Q: What does r²SCAN give for CaLaRh2 intermetallic in Fm-3m?
A: The ħω_p is 4.94 eV, the root mean square (RMS) electron velocity on the Fermi surface is 6.60 ×10⁵ m/s and the ρλ is 13.5 ×10⁻¹⁶ Ω m².

Q: What does r2SCAN+rVV10 give for La2In3SnTe6 (lanthanum indium tin telluride) in C2/m?
A: The orbital-resolved DOS at E_F for La 5d (eV⁻¹ per La atom) is 0.33, the orbital-resolved DOS at E_F for La 4f (eV⁻¹ per La atom) is 0.043, the orbital-resolved DOS at E_F for In 5s (eV⁻¹ per In atom) is 0.46, the orbital-resolved DOS at E_F for In 5p (eV⁻¹ per In atom) is 0.037, the orbital-resolved DOS at E_F for Sn 5s (eV⁻¹ per Sn atom) is 0.15 and the orbital-resolved DOS at E_F for Sn 5p (eV⁻¹ per Sn atom) is 0.17.

Q: What does r2SCAN+SOC give for the (001) surface plane of TaRh2 intermetallic in I41/amd (12.0 Å film)?
A: The workfunction is 4.8 eV.

Task: estimate the r²SCAN result for Sr3In2Al intermetallic in Pnma.
Answer: average atomic basin volume of strontium from Bader analysis 24.5 Å^3, average atomic basin volume of indium from Bader analysis 54.5 Å^3 and average atomic basin volume of aluminum from Bader analysis 31.4 Å^3

Q: What does r2SCAN+rVV10 with HSE06 band edges give for Se-site O in SiSe2 (silicon diselenide) in P21/c (site 4e at 0.49 0.19 0.73, in the growth that favours it most)?
A: The formation energy ΔE_f with the Fermi level at the center of the bandgap is 0.74 eV.

Task: estimate the r²SCAN result for LaPd4Au intermetallic in F-43m.
Answer: ε_2^inter(0.5 eV) 51, ε_2^inter(0.75 eV) 27, ε_2^inter(1 eV) 18, ε_2^inter(1.25 eV) 26, ε_2^inter(1.5 eV) 23 and ε_2^inter(2 eV) 20

Q: What does DD-RSH-CAM give for Ca2NCl in R-3m?
A: The calculated VBM–CBM gap is 4.5 eV.

Task: estimate the HSE06 result for a neutral missing Se atom in GeSeTe in C2 (36-atom cell, from the pure elements) (remark: doubtful: it includes the strain energy of another functional's geometry).
Answer: formation enthalpy 1.3 eV

Task: estimate the HSE06 result for HgGeF6 in R-3.
Answer: K_0 17 GPa

Q: What does r2SCAN+U give for Ca2MnSbO6 in P21/m?
A: The vibrational contribution to the free energy at 50 K is 64 meV/atom, the vibrational contribution to the free energy at 100 K is 63 meV/atom, the vibrational contribution to the free energy at 200 K is 55 meV/atom, the vibrational contribution to the free energy at 298 K is 39 meV/atom, the vibrational contribution to the free energy at 600 K is -46 meV/atom and the vibrational contribution to the free energy at 1000 K is -215 meV/atom.

Task: estimate the r²SCAN result for SrPd2InGe (strontium palladium indium germanide) in P4/nmm.
Answer: ε_2^inter(3 eV) 5.9 and ε_2^inter(5 eV) 6.0

Q: What does r2SCAN+rVV10 give for BaPdAuBi2 in P21/m?
A: The N(E_F) is 0.41 per eV per atom.

Task: estimate the r²SCAN result for V12Co3Ni intermetallic in Pmmm.
Answer: ε_2^inter(0.5 eV) 112, ε_2^inter(0.75 eV) 78, ε_2^inter(1 eV) 66, ε_2^inter(1.25 eV) 63, ε_2^inter(1.5 eV) 61 and ε_2^inter(2 eV) 41

Task: estimate the PBEsol result for AgHfNbO5 (silver hafnium niobium oxide) in C2/c.
Answer: crystallographic density D_x 6.104 g/cm^3, mean distance to the closest neighbouring atom 1.938 angstrom, cell parameter a 8.123 angstrom, lattice constant b 8.780 angstrom, lattice parameter c 7.934 angstrom and interaxial angle β in the conventional cell 118.0 degrees

Task: estimate the r²SCAN result for ordered SrS0.5Te0.5 in R-3m.
Answer: crystallographic density D_x 4.287 g/cm^3, mean distance to the closest neighbouring atom 3.142 angstrom, cell parameter a 4.497 angstrom, lattice parameter c 22.22 angstrom and average Sr-site bond length (6 nearest neighbors) 3.192 angstrom

Task: estimate the r2SCAN+SOC result for n-type carriers in Ca6Si2NF in Fm-3m (remark: The undoped crystal's own electrons and holes change the coefficient by 10 μV/K or more up to 10¹⁸ per cm³ at 600 K and up to 10¹⁹ at 900 K, and the second set's often at heavier doping and lower temperature too. Those values, of which some even have their sign reversed, hang on the gap, and on giving electrons and holes the same relaxation time. r2SCAN usually makes a gap too narrow. HSE06 gives these bands a gap of 0.66 eV).
Answer: S at carrier concentration 1e+18 cm⁻³ and T = 600 K -249 μV K⁻¹, S at carrier concentration 1e+19 cm⁻³ and T = 600 K -258 μV K⁻¹ and S at carrier concentration 1e+20 cm⁻³ and T = 600 K -111 μV K⁻¹

Task: estimate the r²SCAN result for LaMg2Au2Ge2 (lanthanum magnesium gold germanide) in R-3m.
Answer: calculated VBM–CBM gap 0.0 eV

Q: What does r²SCAN give for a neutral missing Cu atom in Ca2CuO3 (dicalcium cuprate) in Immm (Cu-rich)?
A: The unrelaxed defect formation energy is 3.14 eV and the total moment difference (final − initial) is 1 μ_B.

Q: What does r²SCAN give for Si0.79Al0.21O0.3N1.063 glass (remark: a learned potential made the glass)?
A: The ε(0) is 7.917.

Task: estimate the r²SCAN result for Sc6PdTe2 (scandium palladium telluride) in P-62m.
Answer: total spin magnetization with SOC 0.52 μB per formula unit

Q: What does r²SCAN give for a random solid solution of Cu3AsS2Se2 in I-42m?
A: The mixing energy per atom (ΔE_mix) is 6.8 meV/atom, the alloy interaction parameter is 0.054 eV per shared site, the crystallographic density D_x is 5.13 g/cm^3 and the volume expansion relative to Vegard's rule is 0.0 %.

Q: What does r2SCAN+rVV10 give for AlInP2(100) [zincblende (110)] with a TiAlN2(001) [rock salt (100)] overlayer?
A: The shortest interfacial contact distance is 2.60 angstrom and the dipole potential step across the interface is -2.78 eV.

Task: estimate the r²SCAN result for Sc4CCl5 in C2/m.
Answer: ρλ product along the least favorable axis 207 ×10⁻¹⁶ Ω m²

Q: What does r²SCAN give for Fe13Ni3 intermetallic in Amm2?
A: The N(E_F) is 0.67 per eV per atom.

Q: What does r²SCAN give for Ta3Nb4Mo intermetallic in P4/mmm?
A: The mean atoms-in-molecules (AIM) charge on Ta is -0.09 e, the mean atoms-in-molecules (AIM) charge on Nb is 0.22 e and the mean atoms-in-molecules (AIM) charge on Mo is -0.60 e.

Q: What does PET-OMat-S (machine-learned potential) give for the (010) surface plane of Ni3Sb2As2 in P21/c (9.5 Å film)?
A: The E_surf is 0.7 J/m2.

Q: What does r²SCAN give for EuAuIn4 in Cmcm?
A: The real part of the relative permittivity at 633 nm is -14 and the imaginary part of the relative permittivity at 633 nm is 26.

Task: estimate the PBE0-1/3 result for Fr2TlGaCl6 in Fm-3m.
Answer: calculated VBM–CBM gap 4.9 eV

Q: What does r2SCAN+rVV10 give for Sb2Te3(0001) with a CsS(101) overlayer?
A: The work of interfacial separation is 0.208 J/m2, the shortest interfacial contact distance is 3.82 angstrom and the dipole potential step across the interface is -1.60 eV.

Q: What does r²SCAN give for Ba2Mg3Al intermetallic in R-3m?
A: The ρλ product along the least favorable axis is 21.9 ×10⁻¹⁶ Ω m².

Q: What does r²SCAN give for marcasite-type RuSb2 in Pnnm?
A: The ΔE_hull is 0.0 meV/atom, the cohesive energy (E_coh) is 4.08 eV per atom, the crystallographic density D_x is 8.87 g/cm^3 and the formation energy with SOC is -0.283 eV per atom.
When it is measured, the density is 9.063 g/cm³ (loellingite, 298 K) and the formation enthalpy is -50.39 kJ/mol (powder, high-temperature direct synthesis calorimetry).

Q: What does r2SCAN+U give for Cu(ClO3)2 in P21 (remark: the magnetic order is undecided)?
A: The maximum atomic magnetic moment μ_max is 0.73 μ_B, the magnetisation μ_0M is 0.09 T and the ferromagnetic stabilization energy relative to the lowest competing magnetic order is 0.0 meV per magnetic atom.